Calculated properties

Calculations on Be2SiO4 [#148] with LAK yield an isotropic shear modulus of 107 GPa, an isotropic Young's modulus of 270 GPa, an isotropic Poisson's ratio of 0.264, an elastic constant C11 of 337 GPa, an elastic constant C12 of 139 GPa and an elastic constant C13 of 88.9 GPa. Experimentally, it has a shear modulus of 98.9 GPa (phenacite, single crystal, 298 K, isotropic average), a C11 of 341.9 GPa (phenacite, single crystal, 298 K), a C12 of 148 GPa and a C13 of 136 GPa. Calculations on LiCaAlF6 (LiCAF) with SCAN yield an isotropic shear modulus of 40.5 GPa, an isotropic Young's modulus of 104 GPa, an isotropic Poisson's ratio of 0.286, an elastic constant C11 of 136 GPa, an elastic constant C13 of 60.1 GPa and an elastic constant C33 of 113 GPa. Measurements on it find a Young's modulus of 96 GPa.